DFT results

G₀W₀@r2SCAN run on rhombohedral CsGeI3, start: r²SCAN finished: smallest direct energy gap from single-shot GW with r²SCAN orbitals and eigenvalues = 1.45 eV, r2SCAN-based G0W0 direct–fundamental gap difference = 0.00 eV; vs experiment: band gap = 1.6 eV
LDA run on LiFe2IO6 (R3) finished: magnetic moment = 0.0 Bohr magnetons per atom
r2SCAN+rVV10 with HSE06 band edges run on cubic PdAs2(110)/cubic La2Hf2O7(110) (remark: this method failed a lab check: a barrier's change between two metals on one substrate) finished: electron Schottky barrier = 2.81 eV, hole Schottky barrier = 3.10 eV
r2SCAN run on Pd6Au5S (Immm, No. 71) finished: abs. cross section per particle volume (small sphere in water, 400–700 nm) = 18 μm²/μm³, abs. cross section per particle volume (small sphere in water, 700–1350 nm) = 4.4 μm²/μm³
spin-polarised G₀W₀@r2SCAN (with PBEsol+U's spin-orbit coupling added) run on hetaerolite (ZnMn2O4), start: r²SCAN finished: fundamental gap from one-shot GW on top of r2SCAN with SOC included = 2.43 eV, CBM exchange splitting Δ_ex (G₀W₀/r²SCAN + SOC) = 0.00 eV, energy of the lowest unoccupied d level above the conduction band minimum (G0W0 on r2SCAN, with SOC) = 0.00 eV
r2SCAN run on MoMnInC (P-3m1, No. 164) finished: mean atoms-in-molecules (AIM) basin volume for Mo = 14.4 Å^3, mean atoms-in-molecules (AIM) basin volume for Mn = 10.6 Å^3, mean atoms-in-molecules (AIM) basin volume for In = 20.1 Å^3, mean atoms-in-molecules (AIM) basin volume for C = 9.8 Å^3
r2SCAN run on Na2Zn(OH)4 (P21/c, No. 14) finished: isochoric specific heat capacity (298 K) = 0.984 J/g·K
r2SCAN run on Sr2RhIrZn6 (R-3m, No. 166) finished: Im ε_inter at ħω = 3 eV = 9.9, Im ε_inter at ħω = 5 eV = 6.0
r2SCAN+rVV10 run on Mg2Sn2As3P (C2, No. 5), at 600 K finished: frequency ω at which the normalized cumulative κ_L reaches 50% = 36 1/cm, frequency ω at which the normalized cumulative κ_L reaches 90% = 87 1/cm
r2SCAN run on Li2LaYS4 (I-4m2, No. 119) finished: density ρ = 3.447 g/cc, average nearest-neighbor distance = 2.760 Å, a = 5.575 Å, lattice constant c = 11.47 Å, average nearest-neighbor distance at the 6-coordinate La site = 2.824 Å
r2SCAN run on non-crystalline cobalt-boron-phosphorus-carbon (82 at.% Co, 6 at.% B, 5 at.% P and 7 at.% C) (remark: a learned potential made the glass) finished: density ρ = 8.35 g/cc
r2SCAN run on LaYO3 (C2, No. 5) finished: static ε_r = 15; vs experiment: LaYO3 (Pnma): static permittivity = 29 (film, La2O3 and Y2O3 combined 1:1)
RPA@r2SCAN run on CdSnSi2O7 (C2, No. 5) finished: ΔH_f = -2.4 eV/atom
r2SCAN run on (301)-oriented LiBe4P3 surface (Cm, No. 8) finished: E_surf = 0.5 J/m²
GLLB-SC run on SrS3 (P-421m, No. 113) finished: reciprocal of the direction-averaged inverse hole effective mass = 1.856 m0
r2SCAN+rVV10 shifted to the HSE06 gap run on PaSeSBr (P3m1) finished: refractive index perpendicular to the c axis at 589 nm = 3.81, c-axis refractive index at 589 nm = 3.18
r2SCAN run on BiSnSbO6 (P312, No. 149), small electron polaron finished: polaron self-trapping energy = 0.05 eV, level position below the CBM = 1.27 eV, structural distortion energy ΔE_dist = 1.22 eV, barrier height for site-to-site hopping = 0.05 eV
r2SCAN+rVV10 run on PbSn3Te4 (Pm-3m, No. 221) finished: shear modulus = 29.1 GPa, tensile modulus = 72.1 GPa, Poisson's ratio = 0.24, density ρ = 6.88 g/cc, bulk modulus (K) = 45.6 GPa, universal elastic anisotropy (A_U) = 2.7
r2SCAN run on ScPt7 (Fm-3m, No. 225) finished: density ρ = 18.82 g/cc, signed distance to the hull of all other phases (positive above) = 26 meV atom⁻¹, cohesive energy per atom = 6.00 eV/atom, DOS at the Fermi level = 1.06 per eV per atom
r2SCAN run on KGeIO6 (P312, No. 149) finished: C11 = 203 GPa, C12 = 88.6 GPa, C13 = 20.2 GPa, C33 = 55.1 GPa, C44 = 17.3 GPa, C15 = -7.0 GPa
r2SCAN run on Y2ScInN (P4/mmm, No. 123) finished: EFG V_zz (In) = -4.64 ×10²¹ V/m², EFG asymmetry parameter η at the In site = 0.00, size of the In NMR quadrupolar coupling C_Q = 86.5 MHz, highest nuclear quadrupole resonance frequency of indium = 14.4 MHz, EFG V_zz (N) = 0.29 ×10²¹ V/m², EFG asymmetry parameter η at the N site = 0.00
LDA run on TaC (P63/mmc, No. 194) finished: DOS within ~0.2 eV of E_F = 0.429 states/eV per atom, average band velocity magnitude at E_F = 6.238 10⁵ m/s
r2SCAN run on LaY4P5 (Immm, No. 71) finished: average partial charge on lanthanum by Bader partitioning = 1.69 e, average partial charge on yttrium by Bader partitioning = 1.87 e, average partial charge on phosphorus by Bader partitioning = -1.83 e
r2SCAN run on MoPt5 (Cmmm, No. 65) finished: B_0 = 271 GPa